Calculated properties

We ran DFT (r2SCAN) on Ag3TaTe4 (P-43m) and found that its volume is 33.5 Å³/atom.

When Cu2RhAl3 (Cmmm) is calculated with BLYP, the calculated band gap is 0.00 eV.

We ran hybrid DFT (HSE06) on triclinic C16H14CoN4O2S2 (P-1, triclinic) and found that its calculated band gap is 2.75 eV.

We ran hybrid DFT (HSE06) on orthorhombic Ag2SbSe2S (Cmc21, orthorhombic) and found that its calculated band gap is 0.00 eV.

We ran r2SCAN+rVV10 on monoclinic sodium barium actinium telluride (NaBa2AcTe4) (P2/m, monoclinic) and found that its band centre from the valence band top (filled shells, Te 5s) is -9.58 eV, its electrons per atom (filled shells, Te 5p) is 5.1 and its band centre from the valence band top (filled shells, Te 5p) is -1.23 eV.

We ran DFT (r2SCAN) on rhombohedral molybdenum carbide (Mo3C2) (R-3c, rhombohedral) and found that its states at the Fermi level is 0.75 per eV per atom.

We ran DFT (r2SCAN) on hexagonal La-Cu-Zn compound LaCu2Zn (P63/mmc, hexagonal) and found that its electrons per atom (filled shells, Zn 3d) is 10 and its band centre from the Fermi level (filled shells, Zn 3d) is -7.40 eV.

We ran r2SCAN+rVV10 on monoclinic C3H9N9O2 (P21, monoclinic) and found that its gap slope with pressure is 9.8 meV/GPa, its calculated gap slope with log volume is -0.17 eV, its calculated least direct gap slope with log volume is 0.34 eV and its hydrostatic bulk modulus is 17.6 GPa.

We ran hybrid DFT (HSE06) on triclinic C16H15NO2 (P-1, triclinic) and found that its calculated band gap is 3.23 eV.

We ran r2SCAN+rVV10 shifted to the HSE06 gap on monoclinic rubidium neodymium yttrium sulfide (Rb3NdY2S6) (C2/m, monoclinic) and found that its refractive index at 589 nm (perpendicular to the ab plane) is 2.17, its refractive index at 589 nm (along a) is 2.28 and its refractive index at 589 nm (along b) is 2.28.

When monoclinic hafnium zirconium vanadium selenide (HfZrV2Se8) (P2/m, monoclinic) (under 4 GPa) is calculated with PBEsol+DMFT, the largest lasting moment of a d shell in the paramagnet is 0.859 μB, the largest instantaneous moment of a d shell is 1.984 μB and the mass enhancement of the quasiparticles is 1.757.

When siderite (FeCO3) (R-3c) is calculated with RPBE, the volume is 10.5 Å³/atom. Experimentally, it has a volume of 9.75 Å³/atom (diffraction).

We ran HSE06 + SOC on free holes in rhombohedral zinc indium aluminum selenide (Zn3InAlSe6) (R3, rhombohedral) and found that its Seebeck coefficient at 600 K (doping 1e+18 per cm³) is 593 μV/K, its Seebeck coefficient at 600 K (doping 1e+19 per cm³) is 397 μV/K, its Seebeck coefficient at 600 K (doping 1e+20 per cm³) is 213 μV/K and its Seebeck coefficient at 600 K (doping 1e+21 per cm³) is 84 μV/K.

When Cu2ZnSiSe2S2 (C2) is calculated with DFT (r2SCAN) (remark: signs depend on the cell's orientation), the second-harmonic coefficient (d14) is -7.35 pm/V, the second-harmonic coefficient (d23) is -6.15 pm/V, the second-harmonic coefficient (d16) is 5.76 pm/V and the second-harmonic coefficient (d22) is 1.08 pm/V.

When monoclinic CrB2O4 (C2/c, monoclinic) is calculated with r2SCAN+U, the mean spins with what they induce (Cr) is 4 μB.

We ran r2SCAN+rVV10 on InSnWOx glass (In:Sn:W = 70:18:12) (remark: a learned potential made the glass) and found that its harmonic heat capacity (100 K) is 0.159 J/(g K), its harmonic heat capacity (150 K) is 0.230 J/(g K), its harmonic heat capacity (200 K) is 0.284 J/(g K), its harmonic heat capacity (250 K) is 0.323 J/(g K), its harmonic heat capacity (300 K) is 0.352 J/(g K) and its harmonic heat capacity (400 K) is 0.389 J/(g K).

We ran DFT (r2SCAN) on MgCr2B2 (I4/mmm) and found that its formation energy is 0.05 eV/atom.

We ran DFT-PBEsol on a (010)-oriented surface of monoclinic ruthenium bismuth arsenide (RuBiAs) (P21/c, monoclinic) (slab thickness = 12.9 Å) and found that its work function is 4.48 eV.

When cubic Ti-Ta-Fe-Pt compound TiTaFePt (F-43m, cubic) is calculated with MACE-MPA-0 (machine-learned potential), the volume is 15.4 Å³/atom.

When the H interstitial (H_i) in monoclinic CaGe4O9 (C2, monoclinic) (growth conditions giving the lowest defect formation energy) is calculated with r2SCAN with HSE06 band edges, the formation energy with Fermi level in mid gap is -0.01 eV.

We ran DFT (r2SCAN) on cubic scandium gallium nitride (Sc6Ga2N) (Fm-3m, cubic) (remark: the magnetic order is undecided) and found that its largest atomic moment is 0.08 μB, its magnetisation is 0.08 T, its size of the spin polarisation at Fermi level is 4 % and its lead of parallel spins over the best other order is 1 meV per magnetic atom.

When trigonal HgZn3Se2Te2 (P3m1, trigonal) (uniaxial strain ∥ [11-20]: +1.5%) is calculated with N12, the energy relative to the unstrained cell is 0.761 meV/atom and the uniaxial stress, positive in tension is 0.757 GPa.

We ran hybrid DFT (HSE06) on rhombohedral calcium uranium molybdenum oxide (Ca2UMoO6) (R3, rhombohedral) and found that its calculated least direct gap is 2.66 eV.

We ran DFT (r2SCAN) on Rb2CmO3 (C2/m) and found that its states at the Fermi level is 0.48 per eV per atom.

When cubic silver vanadium selenide (Ag3VSe4) (P-43m, cubic) is calculated with TASK (remark: doubtful), the electron effective mass is 4.34 m_e.

We ran DFT (r2SCAN) on Pd3Pt (Cmmm) and found that its interband ε2 (3 eV) is 10 and its interband ε2 (5 eV) is 4.4.

When a-HfSiO4 with a MoW overlayer is calculated with DFT (r2SCAN) (remark: a learned potential made the glass), the work function of the parted electrode is 3.97 eV and the unrelaxed work of separation is 1.78 J/m².

When rhombohedral MnHf4(PO4)6 (R-3, rhombohedral) is calculated with hybrid DFT (HSE06), the sizes of the largest moments within atomic spheres (Mn) is 4.42 μB.

We ran vdW-DF3-opt1 on trigonal TaSn2S3Se3 (P3m1, trigonal) (in the unit cell of TaPt2S3Se3) and found that its density of states within about 0.2 eV of the Fermi level is 0.233 states/eV per atom.

When cubic Sb2Ir2O7 (Fd-3m, cubic) is calculated with DFT-PBEsol, the formation energy is -1.09 eV/atom.

We ran hybrid DFT (HSE06) on BaSnSSe (Pmm2) and found that its volume is 31.9 Å³/atom.

When rhombohedral cadmium zinc selenide (Cd3ZnSe4) (R3m, rhombohedral) is calculated with Stillinger-Weber (force field), the bulk modulus is 57 GPa.